When CdSO4 (orthorhombic, Pmn21) is measured, the standard entropy is 123 J/(mol K) (298 K). When CdSO4 (α) is measured, the heat capacity is 99.6 J/(mol K) (298 K). CdSO4 (I-4) was studied in PET-OMAD-S (machine-learned potential), where its lowest optical phonon at the zone centre (negative if imaginary) equals 74.36 cm⁻¹, its mean linear thermal expansion coefficient at 300 K equals -9.516 10⁻⁶/K, its mean Grüneisen parameter at 300 K equals -0.279, its heat capacity at constant pressure at 300 K equals 101.58 J/(mol K) and its entropy at 298.15 K equals 143.46 J/(mol K).

ZnHg₂Te₃ (I4̄m2, no. 119) was studied in PET-OMAD-S (machine-learned potential), where its lowest optical phonon at the zone centre (negative if imaginary) equals 19.45 cm⁻¹, its mean linear thermal expansion coefficient at 300 K equals 8.206 10⁻⁶/K, its mean Grüneisen parameter at 300 K equals 0.848, its heat capacity at constant pressure at 300 K equals 147.18 J/(mol K) and its entropy at 298.15 K equals 299.70 J/(mol K).

Within PET-OMAD-S (machine-learned potential), AlCuNi (Imm2, no. 44) is found to have a lowest optical phonon at the zone centre (negative if imaginary) of 170.3 cm⁻¹, a mean linear thermal expansion coefficient at 300 K of 12.87 10⁻⁶/K, a mean Grüneisen parameter at 300 K of 1.823, a heat capacity at constant pressure at 300 K of 69.66 J/(mol K) and an entropy at 298.15 K of 84.75 J/(mol K).

GeSi₃ (P4̄m2, no. 115) was studied in DFT-PBEsol, where its lowest optical phonon at the zone centre (negative if imaginary) equals 116.9 cm⁻¹, its mean linear thermal expansion coefficient at 300 K equals 3.171 10⁻⁶/K, its thermal expansion coefficient across the c axis at 300 K equals 3.110 10⁻⁶/K, its thermal expansion coefficient along the c axis at 300 K equals 3.292 10⁻⁶/K, its mean Grüneisen parameter at 300 K equals 0.498 and its heat capacity at constant pressure at 300 K equals 83.20 J/(mol K).

Experimentally, ZrSi2 (Cmcm) has a linear thermal expansion coefficient of 8.6 10⁻⁶/K (rhombic) and a heat capacity of 64.71 J/(mol K) (298.15 K). ZrSi2 (Cmcm) was studied in DFT-PBEsol, where its lowest optical phonon at the zone centre (negative if imaginary) equals 158.0 cm⁻¹, its mean linear thermal expansion coefficient at 300 K equals 8.085 10⁻⁶/K, its mean Grüneisen parameter at 300 K equals 1.446, its heat capacity at constant pressure at 300 K equals 66.48 J/(mol K) and its entropy at 298.15 K equals 68.64 J/(mol K).

Within DFT-PBEsol, BAlP₂ (P3m1, no. 156) is found to have a lowest optical phonon at the zone centre (negative if imaginary) of 118.5 cm⁻¹, a mean linear thermal expansion coefficient at 300 K of 3.181 10⁻⁶/K, a thermal expansion coefficient across the c axis at 300 K of 4.247 10⁻⁶/K, a thermal expansion coefficient along the c axis at 300 K of 1.048 10⁻⁶/K, a mean Grüneisen parameter at 300 K of 0.517 and a heat capacity at constant pressure at 300 K of 74.68 J/(mol K).

When HfSiO4 (phase not stated) is measured, the linear thermal expansion coefficient is 3.45 10⁻⁶/K (298 to 1573 K). Within DFT-PBEsol, scheelite-type hafnium orthosilicate (HfSiO4) (I4₁/a, no. 88) is found to have a lowest optical phonon at the zone centre (negative if imaginary) of 151.7 cm⁻¹, a mean linear thermal expansion coefficient at 300 K of 4.228 10⁻⁶/K, a mean Grüneisen parameter at 300 K of 1.120, a heat capacity at constant pressure at 300 K of 100.14 J/(mol K) and an entropy at 298.15 K of 84.24 J/(mol K).

In experiments on SiO2 (P41212), the linear thermal expansion coefficient is 12.5 10⁻⁶/K (α-cristobalite, 293 to 373 K), the heat capacity is 44.2 J/(mol K) (α-cristobalite) and the standard entropy is 10.2 cal/(mol K) (α cristobalite, 298 K). In experiments on SiO2 (alpha-quartz, P3121), the Grüneisen parameter is 0.703 (298 K). Within DFT-PBEsol, alpha-cristobalite silicon dioxide (SiO2) (P4₁2₁2, no. 92) is found to have a lowest optical phonon at the zone centre (negative if imaginary) of 45.24 cm⁻¹, a mean linear thermal expansion coefficient at 300 K of 28.05 10⁻⁶/K, a mean Grüneisen parameter at 300 K of 0.624, a heat capacity at constant pressure at 300 K of 46.11 J/(mol K) and an entropy at 298.15 K of 47.31 J/(mol K).

YAu2Sn (Fm-3m) was studied in DFT-PBEsol, where its lowest optical phonon at the zone centre (negative if imaginary) equals 73.76 cm⁻¹, its mean linear thermal expansion coefficient at 300 K equals 14.94 10⁻⁶/K, its mean Grüneisen parameter at 300 K equals 2.369, its heat capacity at constant pressure at 300 K equals 102.04 J/(mol K) and its entropy at 298.15 K equals 201.92 J/(mol K).

When YB2 (P6/mmm) at ambient pressure is measured, the linear thermal expansion coefficient is 8.5 10⁻⁶/K (along c, 300 to 900 K), the linear thermal expansion coefficient is 9.4 10⁻⁶/K (in the basal plane, 300 to 900 K) and the linear thermal expansion coefficient is 8.5 10⁻⁶/K (along c, 300 to 900 K). Within DFT-PBEsol, AlB2-type yttrium diboride (YB2) (under 8 GPa) is found to have a lowest optical phonon at the zone centre (negative if imaginary) of 375.1 cm⁻¹, a mean linear thermal expansion coefficient at 300 K of 4.526 10⁻⁶/K, a thermal expansion coefficient across the c axis at 300 K of 3.653 10⁻⁶/K, a thermal expansion coefficient along the c axis at 300 K of 6.273 10⁻⁶/K, a mean Grüneisen parameter at 300 K of 1.066 and a heat capacity at constant pressure at 300 K of 52.95 J/(mol K).

VTa₂N₃ (P6̄m2, no. 187) was studied in DFT-PBEsol, where its lowest optical phonon at the zone centre (negative if imaginary) equals 133.6 cm⁻¹, its mean linear thermal expansion coefficient at 300 K equals 4.446 10⁻⁶/K, its thermal expansion coefficient across the c axis at 300 K equals 4.756 10⁻⁶/K, its thermal expansion coefficient along the c axis at 300 K equals 3.826 10⁻⁶/K, its mean Grüneisen parameter at 300 K equals 1.556 and its heat capacity at constant pressure at 300 K equals 109.44 J/(mol K).

Within PET-OMAD-S (machine-learned potential), YRu2Si2 (I4/mmm) is found to have a lowest optical phonon at the zone centre (negative if imaginary) of 134.4 cm⁻¹, a mean linear thermal expansion coefficient at 300 K of 7.772 10⁻⁶/K, a mean Grüneisen parameter at 300 K of 1.519, a heat capacity at constant pressure at 300 K of 111.30 J/(mol K) and an entropy at 298.15 K of 133.70 J/(mol K).

Within PET-OMAD-S (machine-learned potential), Cu₂SiO₃ (Cmc2₁, no. 36) is found to have a lowest optical phonon at the zone centre (negative if imaginary) of 52.91 cm⁻¹, a mean linear thermal expansion coefficient at 300 K of 8.224 10⁻⁶/K, a mean Grüneisen parameter at 300 K of 0.445, a heat capacity at constant pressure at 300 K of 110.46 J/(mol K) and an entropy at 298.15 K of 135.18 J/(mol K).

SnSiO4 (I-4) was studied in DFT-PBEsol, where its lowest optical phonon at the zone centre (negative if imaginary) equals 119.9 cm⁻¹, its mean linear thermal expansion coefficient at 300 K equals 2.878 10⁻⁶/K, its mean Grüneisen parameter at 300 K equals 0.102, its heat capacity at constant pressure at 300 K equals 102.96 J/(mol K) and its entropy at 298.15 K equals 122.46 J/(mol K).

lanthanum scandate (LaScO3) (P6̄m2, no. 187) was studied in PET-OMAD-S (machine-learned potential), where its lowest optical phonon at the zone centre (negative if imaginary) equals 127.8 cm⁻¹, its mean linear thermal expansion coefficient at 300 K equals 12.16 10⁻⁶/K, its thermal expansion coefficient across the c axis at 300 K equals 13.91 10⁻⁶/K, its thermal expansion coefficient along the c axis at 300 K equals 8.654 10⁻⁶/K, its mean Grüneisen parameter at 300 K equals 2.381 and its heat capacity at constant pressure at 300 K equals 106.70 J/(mol K).

Within DFT-PBEsol, MoRu (P6̄m2, no. 187) is found to have a lowest optical phonon at the zone centre (negative if imaginary) of 139.9 cm⁻¹, a mean linear thermal expansion coefficient at 300 K of 7.164 10⁻⁶/K, a thermal expansion coefficient across the c axis at 300 K of 7.963 10⁻⁶/K, a thermal expansion coefficient along the c axis at 300 K of 5.566 10⁻⁶/K, a mean Grüneisen parameter at 300 K of 2.332 and a heat capacity at constant pressure at 300 K of 49.06 J/(mol K).

Measurements on Ba2MgWO6 (Fm-3m) find a linear thermal expansion coefficient of 12 10⁻⁶/K (cubic perovskite, 298 to 1473 K). double perovskite barium magnesium tungstate (Ba2MgWO6) (Fm3̄m, no. 225) was studied in DFT-PBEsol, where its lowest optical phonon at the zone centre (negative if imaginary) equals 118.8 cm⁻¹, its mean linear thermal expansion coefficient at 300 K equals 10.41 10⁻⁶/K, its mean Grüneisen parameter at 300 K equals 1.687, its heat capacity at constant pressure at 300 K equals 203.0 J/(mol K) and its entropy at 298.15 K equals 223.2 J/(mol K).

Within DFT-PBEsol, Li2PdGa (F-43m) is found to have a lowest optical phonon at the zone centre (negative if imaginary) of 159.3 cm⁻¹, a mean linear thermal expansion coefficient at 300 K of 18.20 10⁻⁶/K, a mean Grüneisen parameter at 300 K of 1.555, a heat capacity at constant pressure at 300 K of 90.68 J/(mol K) and an entropy at 298.15 K of 111.96 J/(mol K).

Within DFT-PBEsol, AlIn₂As₃ (P3̄m1, no. 164) is found to have a lowest optical phonon at the zone centre (negative if imaginary) of 49.85 cm⁻¹, a mean linear thermal expansion coefficient at 300 K of 18.20 10⁻⁶/K, a mean Grüneisen parameter at 300 K of 2.155, a heat capacity at constant pressure at 300 K of 152.22 J/(mol K) and an entropy at 298.15 K of 249.12 J/(mol K).

As measured, KMgF3 (Pm-3m) has a Grüneisen parameter of 1.6. Within DFT-PBEsol, perovskite potassium magnesium trifluoride (KMgF3) (Pm3̄m, no. 221) is found to have a lowest optical phonon at the zone centre (negative if imaginary) of 147.5 cm⁻¹, a mean linear thermal expansion coefficient at 300 K of 18.12 10⁻⁶/K, a mean Grüneisen parameter at 300 K of 1.436, a heat capacity at constant pressure at 300 K of 110.30 J/(mol K) and an entropy at 298.15 K of 122.95 J/(mol K).

TaRb₃O₈ (I4̄2m, no. 121) was studied in DFT-PBEsol, where its lowest optical phonon at the zone centre (negative if imaginary) equals 31.84 cm⁻¹, its mean linear thermal expansion coefficient at 300 K equals 37.25 10⁻⁶/K, its mean Grüneisen parameter at 300 K equals 1.703, its heat capacity at constant pressure at 300 K equals 254.5 J/(mol K) and its entropy at 298.15 K equals 347.9 J/(mol K).

AlGa₂InP₄ (I4̄2m, no. 121) was studied in PET-OMAD-S (machine-learned potential), where its lowest optical phonon at the zone centre (negative if imaginary) equals 79.11 cm⁻¹, its mean linear thermal expansion coefficient at 300 K equals 4.076 10⁻⁶/K, its mean Grüneisen parameter at 300 K equals 0.546, its heat capacity at constant pressure at 300 K equals 175.28 J/(mol K) and its entropy at 298.15 K equals 220.64 J/(mol K).

PbFCl-type BaFBr was studied in DFT-PBEsol, where its lowest optical phonon at the zone centre (negative if imaginary) equals 73.30 cm⁻¹, its mean linear thermal expansion coefficient at 300 K equals 22.45 10⁻⁶/K, its mean Grüneisen parameter at 300 K equals 1.801, its heat capacity at constant pressure at 300 K equals 74.25 J/(mol K) and its entropy at 298.15 K equals 118.56 J/(mol K).

KScO2 (R-3m) was studied in DFT-PBEsol, where its lowest optical phonon at the zone centre (negative if imaginary) equals 126.7 cm⁻¹, its mean linear thermal expansion coefficient at 300 K equals 12.65 10⁻⁶/K, its thermal expansion coefficient across the c axis at 300 K equals 11.38 10⁻⁶/K, its thermal expansion coefficient along the c axis at 300 K equals 15.20 10⁻⁶/K, its mean Grüneisen parameter at 300 K equals 1.588 and its heat capacity at constant pressure at 300 K equals 84.24 J/(mol K).

In the lab, CaF2 (Fm-3m) at ambient pressure shows a linear thermal expansion coefficient of 19 10⁻⁶/K (293 K) and a heat capacity of 64.8 J/(mol K) (273 K). In the lab, CaF2 (fluorite, Fm-3m) at ambient pressure shows a Grüneisen parameter of 1.833 (298 K, pulse ultrasonic) and a standard entropy of 68.87 J/(mol K) (298.15 K). Within PET-OMAD-S (machine-learned potential), alpha-calcium fluoride (CaF2) (under 16 GPa) is found to have a lowest optical phonon at the zone centre (negative if imaginary) of 347.2 cm⁻¹, a mean linear thermal expansion coefficient at 300 K of 8.949 10⁻⁶/K, a mean Grüneisen parameter at 300 K of 1.446, a heat capacity at constant pressure at 300 K of 62.07 J/(mol K) and an entropy at 298.15 K of 55.71 J/(mol K).

TaSiC₂ (P4̄m2, no. 115) was studied in PET-OMAD-S (machine-learned potential), where its lowest optical phonon at the zone centre (negative if imaginary) equals 96.76 cm⁻¹, its mean linear thermal expansion coefficient at 300 K equals 2.288 10⁻⁶/K, its mean Grüneisen parameter at 300 K equals 0.629, its heat capacity at constant pressure at 300 K equals 66.76 J/(mol K) and its entropy at 298.15 K equals 65.76 J/(mol K).

AuKTe (P6₃/mmc, no. 194) was studied in DFT-PBEsol, where its lowest optical phonon at the zone centre (negative if imaginary) equals 28.94 cm⁻¹, its mean linear thermal expansion coefficient at 300 K equals 26.51 10⁻⁶/K, its thermal expansion coefficient across the c axis at 300 K equals 9.068 10⁻⁶/K, its thermal expansion coefficient along the c axis at 300 K equals 61.38 10⁻⁶/K, its mean Grüneisen parameter at 300 K equals 1.424 and its heat capacity at constant pressure at 300 K equals 75.96 J/(mol K).

Measurements on GaP0.5As0.5 (alloy, F-43m) find a linear thermal expansion coefficient of 5.91 10⁻⁶/K (lattice constant measurements). CuAu-ordered Ga2AsP (P-4m2) was studied in DFT-PBEsol, where its lowest optical phonon at the zone centre (negative if imaginary) equals 83.98 cm⁻¹, its mean linear thermal expansion coefficient at 300 K equals 5.519 10⁻⁶/K, its thermal expansion coefficient across the c axis at 300 K equals 5.400 10⁻⁶/K, its thermal expansion coefficient along the c axis at 300 K equals 5.758 10⁻⁶/K, its mean Grüneisen parameter at 300 K equals 0.722 and its heat capacity at constant pressure at 300 K equals 90.64 J/(mol K).

K3As (P63/mmc) was studied in DFT-PBEsol, where its lowest optical phonon at the zone centre (negative if imaginary) equals 47.24 cm⁻¹, its mean linear thermal expansion coefficient at 300 K equals 35.16 10⁻⁶/K, its thermal expansion coefficient across the c axis at 300 K equals 36.80 10⁻⁶/K, its thermal expansion coefficient along the c axis at 300 K equals 31.86 10⁻⁶/K, its mean Grüneisen parameter at 300 K equals 1.343 and its heat capacity at constant pressure at 300 K equals 102.16 J/(mol K).

Within PET-OMAD-S (machine-learned potential), ZrOS (P213) is found to have a lowest optical phonon at the zone centre (negative if imaginary) of 132.1 cm⁻¹, a mean linear thermal expansion coefficient at 300 K of 5.210 10⁻⁶/K, a mean Grüneisen parameter at 300 K of 0.951, a heat capacity at constant pressure at 300 K of 62.40 J/(mol K) and an entropy at 298.15 K of 65.10 J/(mol K).

Within PET-OMAD-S (machine-learned potential), Ga₄PAs₃ (P4̄3m, no. 215) is found to have a lowest optical phonon at the zone centre (negative if imaginary) of 70.20 cm⁻¹, a mean linear thermal expansion coefficient at 300 K of 6.079 10⁻⁶/K, a mean Grüneisen parameter at 300 K of 0.710, a heat capacity at constant pressure at 300 K of 184.80 J/(mol K) and an entropy at 298.15 K of 256.16 J/(mol K).

When YVO4 (I41/amd) is measured, the linear thermal expansion coefficient is 7.3 10⁻⁶/K and the heat capacity is 104 J/(mol K) (single crystal, 300 K). Within PET-OMAD-S (machine-learned potential), yttrium orthovanadate (YVO4) (I4₁/amd, no. 141) is found to have a lowest optical phonon at the zone centre (negative if imaginary) of 106.6 cm⁻¹, a mean linear thermal expansion coefficient at 300 K of 4.028 10⁻⁶/K, a mean Grüneisen parameter at 300 K of 0.673, a heat capacity at constant pressure at 300 K of 112.26 J/(mol K) and an entropy at 298.15 K of 116.22 J/(mol K).